SevenNet-0 (machine-learned potential) gives YAuSi (space group P6̄m2) a volume of 21.0 Å³ per atom. Measurements on YAuSi (P63mc) find a volume of 20.03 Å³/atom (diffraction). DFT-PBEsol predicts that KNaNb₂O₆ (space group Cm) has a volume of 12.6 Å³ per atom. DFT-PBEsol gives Co2PtNi3 (space group P3m1) (-2.4% biaxial strain in the (0001) plane) a volume of 11.1 Å³ per atom. DFT (LDA) gives BaPd2Sb2 (space group I4/mmm) a volume of 23.9 Å³ per atom. DFT-HSE06 gives Sc₃MoO₆ (space group R3̄) a volume of 11.9 Å³ per atom. DFT-r2SCAN gives Hf₂VAu (space group Pmma) a volume of 19.1 Å³ per atom. r2SCAN+D3(BJ) predicts that SnSi (space group Cm) has a volume of 26.6 Å³ per atom. r2SCAN0 gives Ba₇Sr₈Sn(O₂)₁₆ (space group P1) a volume of 15.6 Å³ per atom. r2SCAN+rVV10 predicts that Cs₂KMg₂Br₇ (space group I4/mmm) has a volume of 32.9 Å³ per atom. r2SCAN+rVV10 gives Cr₅Se₈ (space group C2/m) a volume of 20.1 Å³ per atom. DFT-r2SCAN gives Zr₅Mo (space group C2/m) ((001)-plane biaxial strain: +1.2%) a volume of 22.1 Å³ per atom. DFT (LDA) predicts that Mn₃Pt (space group Pm3̄n) (uud spin arrangement) (remark: doubtful) has a volume of 11.6 Å³ per atom. Experiment gives Mn3Pt (Pm-3m) a volume of 14.08 Å³/atom (diffraction). SevenNet-0 (machine-learned potential) gives Ca₂LaTaO₆ (space group C2/m) a volume of 14.6 Å³ per atom. PET-OMAD-S (machine-learned potential) predicts that TiAlSi (space group Cmcm) has a volume of 14.7 Å³ per atom. DFT-PBEsol gives Ge₄SnSe₃Te₂ (space group R3m) a volume of 24.4 Å³ per atom. PET-OMat-S (machine-learned potential) predicts that Cs2VF4 (space group I4/mmm) (remark: not the ground state) has a volume of 20.2 Å³ per atom.